Computed values

Q: What does r²SCAN give for Be5NiN3 [P-6m2]?
A: The density is 3.61 g/cm³, the energy above competing phases is 247 meV/atom, the cohesive energy is 5.04 eV/atom and the states at Fermi level is 0.09 per eV per atom.

Task: estimate the r²SCAN result for zinc-blende BeS [F-43m].
Answer: volume 14 Å³ per atom

Q: What does r2SCAN+D3(BJ) give for ZnBr2 [R-3m]?
A: The density is 4.998 g/cm³, the mean distance to the nearest neighbour is 2.610 Å, the lattice constant a is 3.731 Å and the mean distance from the Zn site to its 6 nearest neighbours is 2.610 Å.
In the lab, it shows a = 3.92, c = 18.73 Å (CdCl2 type). In the lab, ZnBr2 (rhombic) shows a density of 4.201 g/cm³ (298 K).

Q: What does r2SCAN+U give for LaCoO3 [R-3c] (no spin)?
A: The density is 7.40 g/cm³.
Experimentally, LaCoO3 (perovskite, R-3c) has a density of 7.3 g/cm³ (from unit-cell volume).

Task: estimate the r²SCAN result for UPt2GaSi [P4/nmm].
Answer: net moment 0.0 μB per atom

Q: What does r2SCAN+rVV10 give for LiClF2 [R-3m]?
A: The net moment is 0.0 μB per atom.

Task: estimate the r2SCAN+rVV10 result for TlNb2O4N [P21/m].
Answer: shear modulus 31 GPa and Young's modulus 81 GPa

Task: estimate the PBE result for FeCoPdPtB4 [Pm] (1 + 1 superlattice).
Answer: computed band gap 0.0 eV

Q: What does PBEsol give for Ti2AlN [P63/mmc] (at 15 GPa)?
A: The resistivity from phonons at 300 K (in the basal plane) is 12.45 μΩ cm, the resistivity from phonons at 300 K (along c) is 18.05 μΩ cm, the electron-phonon coupling constant λ is 0.237 and the electrons' mean free path at 300 K is 10.70 nm.
In the lab, Ti2AlN (P63/mmc) at ambient pressure shows a resistivity of 39 μΩ cm (295 K).

Q: What does HSE06 give for HgAlCl4 [P-1]?
A: The computed least direct gap is 3.89 eV.

Task: estimate the PBEsol result for HfO2: monoclinic HfO2 with 1 F and 2 H added, and 1 O removed, in charge state +1, structure 9ef34f.
Answer: energy from the start -0.38 eV

Q: What does PBEsol give for GaAl2AsSb2 [Cm]?
A: The lowest optical phonon at the zone centre (negative if imaginary) is 59.18 cm⁻¹, the mean lattice thermal conductivity at 300 K is 24.07 W/(m K) and the mean lattice thermal conductivity at 300 K with a single isotope of each element is 24.45 W/(m K).

Q: What does PBEsol give for ZrMn4As2 [P42/mnm]?
A: The largest atomic moment is 1.22 μB, the magnetisation is 0.00 T, the size of the spin polarisation at Fermi level is 0.0 % and the lead of parallel spins over the best other order is -29 meV per magnetic atom.

Task: estimate the PBEsol result for Ba3PbSe4 [Pm-3m].
Answer: mean electron mass 0.19 electron masses

Task: estimate the SevenNet-l3i5 (machine-learned potential) result for Co2ZrSi2 [I4/mmm].
Answer: volume 14 Å³ per atom

Task: estimate the r2SCAN+rVV10 result for CaAl2As2 [R-3m].
Answer: density 3.51 g/cm³, energy above competing phases 31 meV/atom and cohesive energy 3.98 eV/atom